DFT results

Within r²SCAN+U+rVV10, Mn₅SnO₁₂ in C2/m, No. 12 is found to have a root-mean-square displacement of manganese atoms along a at 298 K of 0.054 angstrom, a Mn rms displacement from equilibrium along b, ⟨u_b²⟩^(1/2), at 298 K of 0.054 angstrom, an rms displacement of Mn along c at 298 K of 0.087 angstrom, a root-mean-square displacement of tin atoms along a at 298 K of 0.054 angstrom, a Sn rms displacement from equilibrium along b, ⟨u_b²⟩^(1/2), at 298 K of 0.053 angstrom and an rms displacement of Sn along c at 298 K of 0.142 angstrom. Within r²SCAN+rVV10, the (110) surface of Sr5As2OS in P4/mmm (ending in half a plane of Sr over Sr3As2OS) is found to have a displacement of surface strontium atoms away from the middle of the slab of -0.18 angstrom. When Pd2Si (P-62m) is measured, the band gap is 0 eV (a metal, no gap). Within rSCAN, Pd₂Si in Fm-3m, No. 225 is found to have a theoretical electronic band gap of 0.00 eV. Cs₂IrCl₄IBr in I4mm, No. 107 was studied in vdW-DF-C09, where its electronic density of states near the Fermi level (within about 0.2 eV) equals 0.961 states/eV per atom, its electron spin polarization in an energy window around EF equals -47.01 % and its maximum site-projected spin moment equals 0.467 μB. Within r²SCAN shifted to the HSE06 gap, Cs2RbRuO4 in C2 is found to have a refractive index at 589 nm for light polarized along b of 1.88, a n (λ = 589 nm, E at 4° to a) of 2.02 and a n(589 nm) nearly ⊥ ab of 2.04. Within r²SCAN with HSE06 band edges, Si on B's site in AgBS2 in R3c (in the growth that favours it most) is found to have a formation energy with the Fermi level at midgap of 1.38 eV. CuInGa₂ in Cmcm, No. 63 was studied in r²SCAN, where its Cu 3d contribution to N(EF) in states per eV per Cu atom equals 0.12, its In 5s contribution to N(EF) in states per eV per In atom equals 0.15, its In 5p contribution to N(EF) in states per eV per In atom equals 0.27, its Ga 4s contribution to N(EF) in states per eV per Ga atom equals 0.15 and its Ga 4p contribution to N(EF) in states per eV per Ga atom equals 0.27. ScHf₃Rh₄ in Pmmm, No. 47 was studied in r²SCAN, where its ε2 at 3 eV excluding the intraband (Drude) term equals 8.4 and its ε2 at 5 eV excluding the intraband (Drude) term equals 13. CdPdF₆ in R-3, No. 148 was studied in r²SCAN, where its compression modulus equals 33 GPa. Within r²SCAN, ordered LiIn₀.₇₅Ga₀.₂₅ in P4/mmm, No. 123 is found to have a formation energy of -0.31 eV per atom. Within r²SCAN+rVV10, the neutral carbon interstitial (Cᵢ) in MnHfAs₂ in P-3m1, No. 164 (32-atom cell) is found to have an electronic density of states near the Fermi level (within about 0.4 eV) of 0.344 states/eV per atom, an electron spin polarization in an energy window around EF of 3.38 % and a maximum site-projected spin moment of 4.176 μB. Within r²SCAN, SrPd(IO3)4 in P1 is found to have a ⟨q_Bader⟩(Sr) of 1.72 e, a ⟨q_Bader⟩(Pd) of 1.00 e, a ⟨q_Bader⟩(I) of 2.68 e and a ⟨q_Bader⟩(O) of -1.12 e. Within MACE-MPA-0 (machine-learned potential), Cu₈Al in I4/mmm, No. 139 is found to have a c44 of 81.68 GPa, a Voigt-Reuss-Hill Poisson ratio ν_VRH of 0.344, a longitudinal sound velocity vl (polycrystalline) of 4.821 km/s, a transverse wave speed cT in a polycrystalline solid of 2.349 km/s and a Debye temperature (elastic) of 341.3 K. When Sr2TmTaO6 (P21/c) is measured, the volume is 13.90 Å³/atom (diffraction). Within r²SCAN, Sr₂TmTaO₆ in P2₁/c, No. 14 is found to have a volume of 13.8 Å3/atom. ScZrBi in P4/nmm, No. 129 was studied in MACE-MPA-0 (machine-learned potential) (remark: without LO-TO splitting), where its highest-frequency Γ mode without LO–TO splitting equals 200 cm^-1. Within r²SCAN, VRuGe in P-6m2, No. 187 (on the lattice of NbRuGe) is found to have a frequency of the lowest Γ-point optical mode (negative values denote imaginary frequencies) of 87.28 cm^-1. Within r²SCAN, Ti₅Hg₃(001) surface in P4/mmm, No. 123 is found to have a H adsorption energy (r2SCAN) of -0.90 eV. Within dielectric-dependent PBE0, Si₀.₉Y₀.₁O₁.₉₅/Ge (remark: a learned potential made the glass; this method failed its lab check) is found to have a theoretical band gap of the dielectric of 8.859 eV. In the lab, PdS2 (Pbca) shows a band gap of 0.7 eV. orthorhombic PdS₂ was studied in HSE, where its theoretical minimum vertical gap between the valence and conduction bands equals 1.74 eV and its theoretical energy gap including spin-orbit interaction equals 0.86 eV. HgCrSeO₆ in C2, No. 5 was studied in r²SCAN, where its E_hull equals 87 meV per atom, its cohesion energy equals 3.66 eV per atom, its calculated density equals 6.78 g/cm³ and its formation energy per atom including spin-orbit coupling equals -1.044 eV per atom. Within HSE, CdHgZn₂Se₄ in R3m, No. 160 is found to have a conduction-band effective mass of 0.09 m₀. Within optPBE-vdW, Ga4Sb3As in Cm is found to have an electronic density of states near the Fermi level (within about 0.4 eV) of 0.062 states/eV per atom and a mixing energy relative to GaAs and GaSb in the P63mc structure of 21.53 meV per atom. Within HSE, CuAlTe2 in I-42d (-3% biaxial strain in the (100) plane) is found to have a volume of 26.9 Å3/atom. Within r²SCAN+rVV10, AcI2Cl in Cmcm is found to have an Ac-site Vzz of -16.1 ×10²¹ V/m², a quadrupole asymmetry parameter for actinium of 0.04, an I-site Vzz of -7.38 ×10²¹ V/m², a quadrupole asymmetry parameter for iodine of 0.91, a magnitude of the I quadrupole coupling constant of 123 MHz and a highest I NQR frequency of 33.0 MHz. Experiment gives MnAlCrO4 (spinel, Fd-3m) a saturation moment per atom of 0.179 μB (0 K). MnAlCrO₄ spinel in Imma, No. 74 was studied in r²SCAN+U, where its net spin moment equals 0.29 μB per atom. AgPN₂ in I-42d, No. 122 was studied in r²SCAN, where its volume equals 11.0 Å3/atom. La₂PdZn₃Al₄ in P-4m2, No. 115 was studied in r²SCAN, where its compression modulus equals 83 GPa. Within GGA-PBEsol, SrOsFeO₆ in P-31m, No. 162 (remark: not the ground state) is found to have a calculated density of 6.022 g/cm³, a mean NN distance of 1.960 angstrom, an a of 5.101 angstrom, a c-axis length of 10.52 angstrom and a mean distance between the strontium site and the 6 closest atoms of 2.522 angstrom. Ca2AgAl7 in P-4m2 was studied in r²SCAN, where its ε2 at 3 eV excluding the intraband (Drude) term equals 17 and its ε2 at 5 eV excluding the intraband (Drude) term equals 4.2. ScMnSi in P4/nmm, No. 129 was studied in r²SCAN, where its d ln μ/d ln V of the magnetic moment μ equals 0.95 and its bulk modulus of elasticity equals 93.8 GPa. Within r²SCAN, the Li 1s core level of LiTaO₃ in Pnma, No. 62 (reference: lithium, in space group 229) is found to have a binding energy below the valence band edge of 52.39 eV, a core-level shift of -2.31 eV, an initial-state contribution to the core-level shift of -4.50 eV and a screening correction to the initial-state core-level shift of 2.19 eV. Within r²SCAN+U+rVV10, CaMn₃Br₈ in R-3m, No. 166 is found to have an E_hull of 12 meV per atom and a calculated density of 4.14 g/cm³.